{"formula": "Dy2O3", "sg": "Ia-3", "case": "interstitial O", "xc": "r2SCAN with HSE06 band edges", "remark": "4f levels left out", "ε(1+/0) − E_v [eV]": 0.73, "donor ionization energy (1+/0) [eV]": 4.76, "ε(0/2-) − E_v [eV]": 1.85, "E_c − ε(0/2-) [eV]": 3.64}
{"formula": "BaSr3Pt", "sg": "No. 107", "xc": "r2SCAN+rVV10", "absorptive part of the interband relative permittivity at 0.5 eV": 43, "absorptive part of the interband relative permittivity at 0.75 eV": 39, "absorptive part of the interband relative permittivity at 1 eV": 33, "absorptive part of the interband relative permittivity at 1.25 eV": 23, "absorptive part of the interband relative permittivity at 1.5 eV": 17, "absorptive part of the interband relative permittivity at 2 eV": 8.0}
{"formula": "Sr2GaTiO6", "sg": "Fm-3m", "xc": "r2SCAN meta-GGA", "average Bader volume of Sr [Å³]": 15.5, "average Bader volume of Ga [Å³]": 6.6, "average Bader volume of Ti [Å³]": 6.6, "average Bader volume of O [Å³]": 12.5}
{"formula": "Pnma GeSe(100) on I4/mmm Rb2HgO2(110)", "xc": "r2SCAN+rVV10", "ideal work of separation [J m-2]": 0.474, "minimum interfacial distance [Å]": 1.99, "interface dipole barrier [eV]": 2.48}
{"formula": "KMgP", "sg": "P4/nmm", "case": "holes", "xc": "r2SCAN with spin–orbit coupling", "absolute Seebeck coefficient S(T = 900 K) at doping level N = 1e+18 cm⁻³ [μV K⁻¹]": 789, "absolute Seebeck coefficient S(T = 900 K) at doping level N = 1e+19 cm⁻³ [μV K⁻¹]": 591, "absolute Seebeck coefficient S(T = 900 K) at doping level N = 1e+20 cm⁻³ [μV K⁻¹]": 394, "absolute Seebeck coefficient S(T = 900 K) at doping level N = 1e+21 cm⁻³ [μV K⁻¹]": 203}
{"formula": "CaTiMnP2", "sg": "No. 119", "xc": "r2SCAN meta-GGA", "remark": "doubtful: it relaxed to a cell whose proportions differ from the given one's by over 8%", "D(E) averaged from about 0.2 eV below to about 0.2 eV above E_F [states/eV per atom]": 0.367, "DOS spin polarization near E_F [%]": -78.40, "highest spin magnetic moment among all atomic sites [Bohr magnetons]": 3.458}
{"formula": "Al4SiO8", "sg": "C2/m", "case": "at 300 K", "xc": "r2SCAN meta-GGA", "median group velocity of heat-carrying phonons along the direction of highest thermal conductivity [km s⁻¹]": 4.2, "median heat-carrier lifetime in the most thermally conductive direction [ps]": 5.8}
{"formula": "Pd8Sb2P", "sg": "C2/m", "xc": "r2SCAN meta-GGA", "average Bader volume of Pd [Å³]": 16.3, "average Bader volume of Sb [Å³]": 17.3, "average Bader volume of P [Å³]": 12.5}
{"formula": "PuHfF7", "sg": "No. 4", "xc": "r2SCAN shifted to the HSE06 gap", "direct optical absorption onset E_onset at 1 μm⁻¹ [eV]": 3.85, "computed offset of the absorption onset above the band gap [eV]": 0.17, "direct optical absorption onset E_onset at 10 μm⁻¹ [eV]": 7.25, "α at 589 nm (direct transitions only) [per μm]": 0.00, "ideal solar conversion efficiency of a 0.5 micron thick PV cell without phonon-assisted absorption [%]": 0.2}
{"formula": "hexagonal WN(0001) contact to orthorhombic Sr3SiO(010)", "xc": "r2SCAN+rVV10 with HSE06 band edges", "remark": "this method failed a lab check: a barrier's change between two metals on one substrate", "E_c − E_F at the interface [eV]": 0.926, "E_F − E_v at the interface [eV]": -0.243}
{"formula": "L10 FePt", "sg": "P4/mmm", "experiment": "net moment 1.7 μB/atom", "xc": "vdW-DF-cx", "net magnetic moment μ [Bohr magnetons per atom]": 1.6}
{"formula": "ZnIn2Te3S", "sg": "P1", "xc": "r2SCAN+rVV10 and r2SCAN", "centre wavenumber of the strongest Raman band [cm⁻¹]": 126, "integrated intensity of the strongest Raman line as a percentage of the total": 31, "Raman scattering efficiency S of the strongest mode [×10⁻⁹ per cm per sr]": 7900, "total Raman scattering efficiency [×10⁻⁹ per cm per sr]": 25000, "mean optical dielectric constant": 8.08}